DFT results

HSE gives KYS2 (space group No. 166) a calculated band gap Eg of 3.3 eV. Experiment gives KYS2 (R-3m) a band gap of 4.01 eV (doped, band edge in photoluminescence excitation).
r2SCAN+D4 predicts that YBiO3 (space group P4/nmm) has a formation energy of -2.6 eV/atom.